Formula; Space group; Case; Theory; Remark; Result; measured
W2MoCo3; Pmm2; P = 3 GPa; HSE06; -; density of states within about 0.2 eV of the Fermi level 0.607 states/eV per atom; -
WSn2S5Se; P3m1; -; vdW-DF3-opt2; -; density of states within about 0.2 eV of the Fermi level 0.187 states/eV per atom; -
VNb3C2N2; P3m1; -; r2SCAN; -; density of states within about 0.2 eV of the Fermi level 0.576 states/eV per atom; -
PtIrSi; P4/nmm; on the lattice of PtNiSi; vdW-DF-cx; -; density of states within about 0.2 eV of the Fermi level 0.410 states/eV per atom; -
TiMoSe2Te2; P3m1; -; vdW-DF-cx; doubtful: the average over energy may be far from the value at the Fermi level itself, and can even change the other way; density of states within about 0.2 eV of the Fermi level 0.327 states/eV per atom; -
Cu7Zn2; P-62m; -; LDA; -; density of states within about 0.2 eV of the Fermi level 0.284 states/eV per atom; -
CaCu2GaSi; I4mm; lattice fixed to that of CaRh2GaSi; AM05; -; density of states within about 0.2 eV of the Fermi level 0.421 states/eV per atom; -
Nb2AlC; R-3m; +3% biaxial strain in the (0001) plane; HSE06; -; "density of states within about 0.2 eV of the Fermi level 0.377 states/eV per atom; mean Fermi velocity 5.638 10⁵ m/s; energy relative to the unstrained cell 24.44 meV/atom; mean in-plane stress, positive in tension 8.958 GPa"; -
EuMg2La; Fm-3m; -; SOGGA; -; "density of states within about 0.2 eV of the Fermi level 1.627 states/eV per atom; mean Fermi velocity 2.010 10⁵ m/s; spin polarisation near the Fermi level 37.55 %; largest spin moment on one atom 6.595 μB"; -
MgGdPd4In2; R-3m; -; PBEsol; -; "density of states within about 0.2 eV of the Fermi level 0.385 states/eV per atom; spin polarisation near the Fermi level -0.93 %; largest spin moment on one atom 6.806 μB"; -
Cu3AsSe4; I-42m; +1.6% [001] uniaxial strain; OFR2; -; "density of states within about 0.2 eV of the Fermi level 0.336 states/eV per atom; energy relative to the unstrained cell 0.482 meV/atom; uniaxial stress, positive in tension 0.690 GPa"; -
Hf3VAl2C2(11-20) surface; P3m1; t_film = 6.3 Å; r2SCAN; -; density of states within about 0.2 eV of the Fermi level 0.581 states/eV per atom; -
CaZnGa; P63/mmc; at 0.5 GPa; PBEsol+D3(BJ); -; density of states within about 0.2 eV of the Fermi level 0.346 states/eV per atom; -
YPt2Al(10-10) surface; P6_3/mmc; t_film = 11.2 Å; MVS; doubtful; density of states within about 0.2 eV of the Fermi level 0.538 states/eV per atom; -
In6N3PAs2(10-10) surface; P31m; t_film = 17.3 Å; PBEsol; -; density of states within about 0.2 eV of the Fermi level 0.072 states/eV per atom; -
Y2PtAg; Amm2; -; LDA; -; "density of states within about 0.2 eV of the Fermi level 0.656 states/eV per atom; mean Fermi velocity 4.471 10⁵ m/s"; -
Zr3S2Se2Te2; P-3m1; -; LAK; -; density of states within about 0.2 eV of the Fermi level 0.117 states/eV per atom; -
tetragonal molybdenum monoboride; -; +1% [001] uniaxial strain; HSEsol; -; "density of states within about 0.2 eV of the Fermi level 0.262 states/eV per atom; energy relative to the unstrained cell 1.627 meV/atom; uniaxial stress, positive in tension 5.277 GPa"; -
VCu3; Fm-3m; -; HSE06; -; "density of states within about 0.2 eV of the Fermi level 0.354 states/eV per atom; mean Fermi velocity 4.163 10⁵ m/s; shear modulus (Hill average) 55.13 GPa; Young's modulus (Hill average) 148.2 GPa; Poisson's ratio (Hill average) 0.344"; -
Pd3Se4; C2/m; -; SG4; -; density of states within about 0.2 eV of the Fermi level 0.472 states/eV per atom; -
LaMg; Cmcm; -; HSE06; doubtful: it relaxed to a cell whose proportions differ from the given one's by over 8%; "density of states within about 0.2 eV of the Fermi level 0.947 states/eV per atom; mean Fermi velocity 3.190 10⁵ m/s"; -
PbSe2 (lead diselenide); Fm-3m; -; PBEsol; -; "density of states within about 0.2 eV of the Fermi level 1.278 states/eV per atom; mean Fermi velocity 3.982 10⁵ m/s"; -
CrPt3; I4/mmm; -; r2SCAN; -; "density of states within about 0.2 eV of the Fermi level 1.314 states/eV per atom; spin polarisation near the Fermi level 43.76 %; largest spin moment on one atom 3.172 μB"; CrPt3 (Pm-3m): ordered moment 2.88 μB (for Cr, polarized neutron diffraction)
VRh; Pm-3m; -; AM05; -; "density of states within about 0.2 eV of the Fermi level 1.595 states/eV per atom; mean Fermi velocity 2.940 10⁵ m/s; spin polarisation near the Fermi level 45.97 %; largest spin moment on one atom 1.072 μB"; -
ScTiPt2; P4/mmm; -; v2-sregTM; -; "density of states within about 0.2 eV of the Fermi level 0.943 states/eV per atom; mean Fermi velocity 3.770 10⁵ m/s"; -
BaNiSnSb; Cmcm; -; PBEsol; -; "density of states within about 0.2 eV of the Fermi level 0.495 states/eV per atom; shear modulus (Hill average) 30.11 GPa; Young's modulus (Hill average) 77.53 GPa; Poisson's ratio (Hill average) 0.287; longitudinal speed of sound in a polycrystal 3.756 km/s; transverse speed of sound in a polycrystal 2.052 km/s"; -
K2NiCl4; I4/mmm; -; LDA; -; "density of states within about 0.2 eV of the Fermi level 0.242 states/eV per atom; spin polarisation near the Fermi level 13.63 %; largest spin moment on one atom 0.350 μB"; -
TiMo2; Cmmm; -; optB88-vdW; -; density of states within about 0.2 eV of the Fermi level 1.093 states/eV per atom; -
LuCuSi; P6_3mc; biaxially strained by +2% in the (0001) plane; r2SCAN+SOC; -; "density of states within about 0.2 eV of the Fermi level 0.140 states/eV per atom; energy relative to the unstrained cell 7.654 meV/atom; mean in-plane stress, positive in tension 3.727 GPa"; -
γ-Nb4N3; -; -; OFR2; -; density of states within about 0.2 eV of the Fermi level 0.391 states/eV per atom; -
HfNbSn(001) surface; I4/mmm; t_film = 15.2 Å; LDA; -; density of states within about 0.2 eV of the Fermi level 0.516 states/eV per atom; -
PtGe (platinum monogermanide); P6_3/mmc; -; LDA; -; "density of states within about 0.2 eV of the Fermi level 0.428 states/eV per atom; mean Fermi velocity 7.918 10⁵ m/s; shear modulus (Hill average) 37.46 GPa; Young's modulus (Hill average) 104.9 GPa; elastic constant C11 197.2 GPa; elastic constant C12 170.1 GPa"; -